Crystal & Symmetry & System & Theory & Remark & Result & experiment \\
\hline
Y$_{6}$RuAg$_{5}$ & No. 65 & - & r²SCAN & - & wavelength at the reflectance minimum 390 nm; reflectance R(λ$_{dip}$) 32 % & - \\
Mg$_{3}$BN$_{3}$ & No. 176 & - & r2SCAN shifted to the HSE06 gap & - & RI at 589 nm (polarization ⊥ c) 2.29; refractive index n in the crystallographic c direction at λ = 589 nm 2.04 & - \\
RbZn2(HPO4)(PO4) & P-1 & Li on Zn's site, site 2i at 0.31 0.39 0.89 & r2SCAN with HSE06 band edges & further charges may be stable & ε(0/-) − E$_{v}$ 2.00 eV; E$_{c}$ − ε(0/-) 3.95 eV & - \\
Ag2MgSiSe3S & Cm & Er on Ag's site & r2SCAN with HSE06 band edges & further charges may be stable; 4f levels left out & ε(2+/0) − E$_{v}$ 1.23 eV; E$_{c}$ − ε(2+/0) 0.68 eV & - \\
LaScZn$_{2}$Ga$_{2}$ & No. 164 & - & r²SCAN & - & Sc quadrupolar coupling constant C$_{Q}$ (absolute value) 5.09 MHz; frequency of the uppermost Sc NQR line 1.09 MHz; zz component of the Zn electric-field-gradient tensor in its principal axis system 5.09 ×10²¹ V/m²; Zn-site field-gradient asymmetry parameter 0.00; Zn quadrupolar coupling constant C$_{Q}$ (absolute value) 15.0 MHz; frequency of the uppermost Zn NQR line 4.51 MHz & - \\
V$_{5}$As$_{3}$ & No. 62 & - & r²SCAN & - & formation enthalpy -0.6 eV/atom & - \\
FeRh$_{2}$Se$_{4}$ & No. 12 & - & r²SCAN & - & zz component of the Fe electric-field-gradient tensor in its principal axis system 13.6 ×10²¹ V/m²; Fe-site field-gradient asymmetry parameter 0.12; zz component of the Rh electric-field-gradient tensor in its principal axis system 2.97 ×10²¹ V/m²; Rh-site field-gradient asymmetry parameter 0.13 & - \\
Au$_{2}$HgSiSSe$_{3}$ & No. 8 & - & GGA-PBEsol & doubtful: it relaxed to a cell whose proportions differ from the given one's by over 8% & formation enthalpy -0.2 eV/atom & - \\
TlSb4F13 & I-4 & - & r²SCAN & signs depend on the cell's orientation & SHG coefficient d$_{31}$ 0.19 pm/V; SHG coefficient d$_{14}$ 0.10 pm/V & - \\
C$_{30}$H$_{36}$N$_{2}$O$_{2}$ & No. 2 & - & HSE & - & computed direct band gap 3.44 eV; computed SOC-corrected band gap 3.31 eV & - \\
LaPd$_{2}$Sn & No. 194 & - & r²SCAN & - & computed electronic band gap 0.0 eV & - \\
W2Pt4CuNi & P4/nmm & - & r²SCAN & - & density ρ 18.51 g/cm^3; average nearest-neighbor distance 2.707 Å; lattice parameter along the a axis 3.829 Å; c-axis length 15.55 Å; average of the 12 shortest interatomic distances from the Pt site 2.721 Å & - \\
GeSe$_{2}$ & No. 88 & - & HSE06+D3 & - & computed direct band gap 2.07 eV; computed SOC-corrected band gap 2.00 eV; density ρ 4.67 g/cm^3; energy relative to competing phases 39 meV per atom & GeSe2 (P21/c): band gap 2.74 eV (at an unstated temperature); GeSe2 (amorphous): optical gap 2.2 eV (optical absorption), density 4.16 g/cm³ (293 K) \\
SrMgSi & No. 62 & substitutional Li on the Sr site (Li$_{\mathrm{Sr}}$), in the growth that favours it most & r2SCAN with HSE06 band edges & - & E$_{form}$ at the VBM (q = 0) 0.75 eV; E$_{form}$ at the VBM (q = -1) 0.76 eV & - \\
MgRu$_{2}$P$_{2}$ & No. 139 & - & r²SCAN & - & formation enthalpy -0.7 eV/atom & - \\
ScCrC$_{2}$ & No. 194 & - & r²SCAN & - & plasma frequency 3.40 eV; √⟨v_F²⟩ 3.56 ×10⁵ m/s; λ × ρ$_{0}$ 15.6 ×10⁻¹⁶ Ω m²; plasma frequency along the direction where it is lowest 2.83 eV; maximum Drude plasma frequency 3.66 eV; electrical resistivity times electron mean free path (ρ·λ) for transport along the best axis 13.2 ×10⁻¹⁶ Ω m² & - \\
GeAs$_{2}$S & No. 31 & (011) face & r2SCAN+rVV10 & - & E$_{surf}$ 0.6 J m-2 & - \\
Al7P2As3Sb2 & R3m & - & GGA-PBEsol & - & K$_{0}$ 68 GPa & - \\
Cr$_{2}$O$_{5}$ & No. 19 & - & r2SCAN+U & - & magnetic ordering temperature in the mean-field approximation 910 K; Θ$_{CW}$ 910 K; magnon bandwidth W 408 meV; spin-wave stiffness coefficient 108 meV Å²; magnetic exchange stiffness (A$_{ex}$) 0.90 pJ/m & Cr2O5 (phase not stated): Curie-Weiss temperature -140 K \\
BaMgRhZn$_{2}$ & No. 123 & - & r²SCAN & - & Zn quadrupolar coupling constant C$_{Q}$ (absolute value) 35.1 MHz; frequency of the uppermost Zn NQR line 10.5 MHz & - \\
CrWO$_{4}$ & No. 65 & - & r2SCAN+U & - & occupation n_3d per Cr atom 4.0; centre of gravity of the occupied Cr 3d states with respect to the top of the valence band -3.00 eV; occupation n_5d per W atom 3.2; centre of gravity of the occupied W 5d states with respect to the top of the valence band -4.88 eV; occupation n_2p per O atom 4.9; centre of gravity of the occupied O 2p states with respect to the top of the valence band -4.41 eV & - \\
InGeSe3 & P-31m & - & r2SCAN with spin–orbit coupling & - & r2SCAN-calculated gap including spin-orbit effects 1.05 eV & - \\
alpha-BaZn2As2 & Pnma & - & r²SCAN & - & average static dielectric constant 22.7; average polar phonon energy 21 meV; mean energy of the phonon modes ⟨E$_{ph}$⟩ 16 meV & - \\
BaY$_{2}$MgO$_{5}$ & No. 71 & free holes & r2SCAN with spin–orbit coupling & - & thermopower at 900 K for a doping level of 1e+18 cm⁻³ 852 μV K⁻¹; thermopower at 900 K for a doping level of 1e+19 cm⁻³ 654 μV K⁻¹; thermopower at 900 K for a doping level of 1e+20 cm⁻³ 456 μV K⁻¹; thermopower at 900 K for a doping level of 1e+21 cm⁻³ 258 μV K⁻¹ & - \\